SevenNet-l3i5 (machine-learned potential) predicts that CaSnO₂S in No. 99 has a shear modulus (Hill average) of 33.55 GPa, a Young's modulus (Hill average) of 87.91 GPa, an elastic constant C11 of 148.6 GPa, an elastic constant C12 of 77.39 GPa, an elastic constant C13 of 41.05 GPa and an elastic constant C33 of 103.5 GPa. hybrid DFT (HSE06) predicts that LiAgAl₂Se₃Te in No. 1 has a calculated band gap of 2.89 eV. DFT (r2SCAN) predicts that GaAl₅O₉ in No. 158 has a density of 4.44 g/cm³, an energy above competing phases of 8 meV/atom and a cohesive energy of 6.19 eV/atom. r2SCAN+rVV10 gives LiGaThCl₆ in No. 163 a formation energy of -2.03 eV per atom. SevenNet-0 (machine-learned potential) gives Sn5S2Te3 in Cm (+2% biaxial strain in the (001) plane, other dimensions held) (remark: doubtful: it relaxed to a cell whose proportions differ from the given one's by over 8%) a lowest optical phonon at the zone centre (negative if imaginary) of 22.94 cm⁻¹. r2SCAN+rVV10 with HSE06 band edges gives the cubic cadmium sulfide (110)/hafnium trisulfide (001) heterojunction a valence offset (film less substrate) of 0.17 eV and a conduction offset (film less substrate) of 0.34 eV. DFT (r2SCAN) predicts that NdAg₂Ge₂ in No. 139 has a volume of 20.3 Å³ per atom. optB86b-vdW gives OsCoSn₄ in No. 97 a density of states within about 0.2 eV of the Fermi level of 0.574 states/eV per atom. DFT (r2SCAN) predicts that the Y₄Mg₂C (0 1 0) surface in No. 65 (top layer Mg, then Y) has a tensile surface stress averaged over directions of 0.1 N/m. PET-OMAD-S (machine-learned potential) predicts that WNbSiGe in No. 25 has a volume of 15.8 Å³ per atom. DFT (r2SCAN) predicts that Ba2MnPt4Sb3 in P-4m2 has a largest spin moment within a sphere of 4.21 μB. r2SCAN with HSE06 band edges gives substitutional fluorine on the oxygen site in yttrium oxytelluride in No. 139 (under the most favorable growth conditions for the defect) (remark: further charges may be stable) a formation energy with Fermi level at valence band top (charge +1) of -1.66 eV. hybrid DFT (HSE06) predicts that LiBiH₆ in No. 149 has a lowest optical phonon at the zone centre (negative if imaginary) of 212.0 cm⁻¹. r2SCAN+rVV10 shifted to the HSE06 gap gives C₁₂H₈CuN₅S₂ in No. 2 an onset of direct absorption at 1 per μm of 3.35 eV, a calculated onset above band gap of 0.11 eV, an onset of direct absorption at 10 per μm of 4.17 eV, a direct absorption at 589 nm of 0.00 per μm and an efficiency of an ideal solar cell 0.5 μm thick by direct absorption of 2.0 %. hybrid DFT (HSE06) predicts that the C₁₇H₉Cl₂NO₃Pb (1 0 0) surface in No. 2 (top layer H, then Cl, from the bulk band edges) has a surface ionization energy of 6.54 eV. HISS predicts that substitutional lithium on the palladium site (next to 6 Co and 6 Pd) in Fe₂Co₃Pd₃ in No. 156 (8.33% Li-doped) has a density of states within about 0.4 eV of the Fermi level of 0.265 states/eV per atom, a spin polarisation near the Fermi level of -34.31 %, a net spin moment of the cell of 54.36 μB and a largest spin moment on one atom of 3.477 μB. hybrid DFT (HSE06) predicts that Ag₂HgSnS₄ in No. 82 has a calculated least direct gap of 1.09 eV. Experiment gives Ag2HgSnS4 (wurtzite-stannite, Pmn21) a band gap of 1.32 eV. DFT (r2SCAN) predicts that Ba4Ni in Fdd2 has a magnetic moment of 0.03 μB per atom. DFT (r2SCAN) gives Ag₂HgSnSe₄ in No. 121 a formation energy of -0.29 eV per atom. hybrid DFT (HSE06) gives SrGeO3 in P21/c a calculated least direct gap of 5.19 eV and a calculated band gap with spin-orbit coupling of 5.19 eV. As measured, SrGeO3 (cubic perovskite, Pm-3m) has a smallest direct gap of 3.5 eV and a band gap of 2.7 eV. r2SCAN+rVV10 and r2SCAN predicts that ordered Mg₀.₅Zn₀.₅Te in No. 160 has an electron Frohlich coupling of 0.376, an electron polaron binding of 11 meV, an electron polaron mass of 0.15 m_e, a hole Frohlich coupling of 0.780, a hole polaron binding of 23 meV and a hole polaron mass of 0.65 m_e. DFT (r2SCAN) gives ErCoGa₅ in No. 123 a states at the Fermi level of 0.25 per eV per atom. r2SCAN+rVV10 with HSE06 band edges gives the aluminum arsenide (110)/hafnium disulfide (0001) heterojunction a valence offset (film less substrate) of 0.93 eV and a conduction offset (film less substrate) of 1.06 eV. hybrid DFT (HSE06) predicts that K₃RuO₅ in No. 152 has a calculated least direct gap of 1.79 eV.